{"formula": "BaPb2P2", "sg": "P-3m1", "xc": "r2SCAN+rVV10", "remark": "without LO-TO splitting", "maximum zone-center phonon frequency (no LO-TO splitting) [cm^-1]": 280}
{"formula": "berndtite (tin disulfide)", "sg": "P-3m1", "case": "+1% biaxial strain in the (0001) plane, other dimensions held", "xc": "PBE+D3(BJ)", "remark": "without LO-TO splitting", "maximum zone-center phonon frequency (no LO-TO splitting) [cm^-1]": 326, "measured": "unstrained SnS2 (P-3m1): highest zone-centre phonon = 339 cm⁻¹ (single crystal, room-temperature far-infrared reflectivity)"}
{"formula": "AgCuSi", "sg": "P63/mmc", "xc": "PET-MAD-S 1.6 (machine-learned potential)", "remark": "without LO-TO splitting", "maximum zone-center phonon frequency (no LO-TO splitting) [cm^-1]": 269}
{"formula": "NaI", "sg": "Fm-3m", "xc": "PBEsol", "remark": "without LO-TO splitting", "maximum zone-center phonon frequency (no LO-TO splitting) [cm^-1]": 118, "measured": "NaI (Fm-3m): highest zone-centre phonon = 115 cm⁻¹ (film, far-infrared transmission)"}
{"formula": "NaTlO2", "sg": "R-3m", "case": "-2% biaxial strain in the (0001) plane", "xc": "PBEsol", "remark": "without LO-TO splitting", "maximum zone-center phonon frequency (no LO-TO splitting) [cm^-1]": 438}
{"formula": "Ga3P2Sb", "sg": "P3m1", "case": "on the lattice of In3P2Sb", "xc": "PBEsol", "remark": "without LO-TO splitting", "maximum zone-center phonon frequency (no LO-TO splitting) [cm^-1]": 275, "measured": "Ga3P2Sb (alloy, F-43m): highest zone-centre phonon = 335 cm⁻¹ (film, Raman scattering)"}
{"formula": "tetragonal lithium indium oxide", "case": "+2% biaxial strain in the (001) plane", "xc": "PBEsol", "remark": "without LO-TO splitting", "maximum zone-center phonon frequency (no LO-TO splitting) [cm^-1]": 499}
{"formula": "ZrGa2Al", "sg": "Fm-3m", "xc": "PBEsol", "remark": "without LO-TO splitting", "maximum zone-center phonon frequency (no LO-TO splitting) [cm^-1]": 188}
{"formula": "rock-salt BaSe", "sg": "Fm-3m", "case": "at 1.5 GPa", "xc": "PET-OMAD-S (machine-learned potential)", "remark": "without LO-TO splitting", "maximum zone-center phonon frequency (no LO-TO splitting) [cm^-1]": 115, "measured": "BaSe (Fm-3m) at ambient pressure: highest zone-centre phonon = 100 cm⁻¹ (infrared reflection TO mode)"}
{"formula": "HfWVC3", "sg": "P3m1", "xc": "PBEsol", "remark": "without LO-TO splitting", "maximum zone-center phonon frequency (no LO-TO splitting) [cm^-1]": 667}
{"formula": "chalcopyrite lithium aluminum telluride", "xc": "PBEsol", "remark": "without LO-TO splitting", "maximum zone-center phonon frequency (no LO-TO splitting) [cm^-1]": 336}
{"formula": "TaNbP2", "sg": "Imm2", "xc": "r2SCAN", "remark": "without LO-TO splitting", "maximum zone-center phonon frequency (no LO-TO splitting) [cm^-1]": 400}